Crystal & Symmetry & Case & observed & Functional & Remark & Result \\
\hline
tungsten trifluoride & C2/m, #12 & - & - & HISS & - & theoretical direct gap E$_{g}$,dir 1.285 eV \\
Ba3 O9 Pt2 & R$\bar{3}$c, #167 & - & - & r2SCAN & - & saturation magnetization 0.23 T; spin polarization of the density of states at the Fermi level -100 % \\
Au1 Sc4 Se3 & P2/c, #13 & - & - & r2SCAN+SOC & - & theoretical bandgap 0.00 eV \\
In4AsP3 & P-43m & Se on P's site, in the growth that favours it most & - & r2SCAN+rVV10 with HSE06 band edges & further charges may be stable & charge-state +1 formation energy (E$_{F}$ at the VB maximum) -0.75 eV; charge-state 0 formation energy (E$_{F}$ at the VB maximum) 0.39 eV \\
In2S3 & R-3c & - & - & r2SCAN with HSE06 band edges & - & p-type doping limit above the VBM 0.78 eV; n-type doping limit below the CBM -1.03 eV \\
Cl4 Rb2 Se1 & I4/mmm, #139 & - & - & r2SCAN+rVV10 & - & formation enthalpy -1.51 eV per atom \\
SmAu2Al2 & P4/nmm & (112) surface, ending in AuAl over Sm2Au2Al2 & - & r2SCAN & - & perpendicular relaxation of the outermost aluminum atoms away from the slab's central plane -0.03 angstrom; perpendicular relaxation of the outermost gold atoms away from the slab's central plane -0.34 angstrom \\
Mg2(SeO3)F2 & Pnma & Al on Mg's site & - & r2SCAN with HSE06 band edges & - & photoluminescence linewidth at 300 K for recombination of a valence-band hole with the defect in charge state 0 0.89 eV \\
antimony selenobromide & Pnma, #62 & - & - & r2SCAN+rVV10 & - & mean Bader atomic volume of antimony 23.1 Å³; mean Bader atomic volume of selenium 29.0 Å³; mean Bader atomic volume of bromine 34.6 Å³ \\
Cu1 Si2 Zr1 & P4/nmm, #129 & (100) surface, 7.4 Å thick film & - & r2SCAN & - & workfunction 4.37 eV \\
Ge4 Sr3 Zn2 & C2/m, #12 & - & - & r2SCAN & - & color coordinate L* 72; CIE a* -3; colour coordinate b* -1; chroma in the CIE L*a*b* colour space 3 \\
C2 Ca1 Co2 & I4/mmm, #139 & - & - & r2SCAN & - & rigidity modulus 79.8 GPa; Young's modulus 204 GPa; negative ratio of transverse to axial strain 0.28; crystallographic density D$_{x}$ 5.33 g/cm^3; inverse volume compressibility 145 GPa; universal anisotropy index (5G_V/G$_{R}$ + K$_{V}$/K$_{R}$ − 6) 3.2 \\
scheelite-type lithium scandium tetrafluoride & - & - & - & r2SCAN & - & average phonon frequency of the Li atoms 419 cm-1; average phonon frequency of the Sc atoms 287 cm-1; average phonon frequency of the F atoms 307 cm-1 \\
barium hexaboride & Pm$\bar{3}$m, #221 & - & volume 11.11 Å³/atom (diffraction) & PBEsol & - & V/N 10.9 Å3/atom \\
O7 Sr2 U2 & Imma, #74 & - & - & HSE06 & - & maximum absolute site-projected moment within U spheres 0.87 μB \\
YFe4Ni8 & C2/m & neutral Ni vacancy (14-fold site), 26-atom cell & - & r2SCAN & - & average outward displacement of the defect's nearest neighbors -0.006 angstrom; largest displacement magnitude among host-lattice atoms 0.140 angstrom \\
Co2 Ge1 Mn1 & Fm$\bar{3}$m, #225 & - & ordered moment 3.25 μB (for Mn, XMCD) & MS2 & - & DOS within ~0.2 eV of E$_{F}$ 0.341 states/eV per atom; mean magnitude of the group velocity on the Fermi surface 4.722 10⁵ m/s; spin polarization ratio near the Fermi energy 99.50 %; largest single-site spin moment (m$_{max}$) 3.102 μB \\
Ca2 Cu1 N2 Ni1 & Pmmm, #47 & - & - & r2SCAN & - & wavelength of the dip in reflectivity 540 nm; reflectivity at the bottom of the spectral dip 27 % \\
Cu1 Ir5 La8 & I$\bar{4}$, #82 & - & - & r2SCAN & - & principal EFG component V$_{zz}$ at the Cu site -5.55 ×10²¹ V/m²; η of the EFG at Cu 0.00; Cu quadrupolar coupling constant C$_{Q}$ (absolute value) 29.5 MHz; highest Cu NQR frequency 14.8 MHz \\
Hf1 O6 Pt2 & P$\bar{3}$1m, #162 & - & - & r2SCAN & - & B/G 2.31; longitudinal wave velocity 5.80 km/s; transverse wave speed c$_{T}$ 3.04 km/s; Debye-averaged speed of sound 3.40 km/s; θ$_{D}$ 450 K; κ$_{L}$,min 1.3 W m-1 K-1 \\
As1 Au3 Mg4 & R$\bar{3}$m, #166 & - & - & r2SCAN & - & hyperbolic spectral bandwidth Δ(ħω) 0.00 eV; mean imaginary dielectric constant ε₂ due to interband transitions at wavelengths of 800 to 2500 nm 54 \\
La2MgInN & P4/mmm & - & - & r2SCAN & - & Mg quadrupolar coupling constant C$_{Q}$ (absolute value) 12.0 MHz; highest Mg NQR frequency 3.60 MHz; principal EFG component V$_{zz}$ at the In site -3.01 ×10²¹ V/m²; η of the EFG at In 0.00; In quadrupolar coupling constant C$_{Q}$ (absolute value) 56.2 MHz; highest In NQR frequency 9.37 MHz \\
Ba2MgPd4Sn3 & P-4m2 & - & - & r2SCAN & - & average Ba Bader charge 1.27 e; average Mg Bader charge 1.44 e; average Pd Bader charge -1.04 e; average Sn Bader charge 0.06 e \\
C$_{4}$H$_{5}$N$_{3}$O$_{2}$ & P1, #1 & - & - & HSE06+BSE & - & binding energy E$_{b}$ of the lowest-energy direct exciton 2.693 eV; optical gap (lowest bright exciton) 2.292 eV \\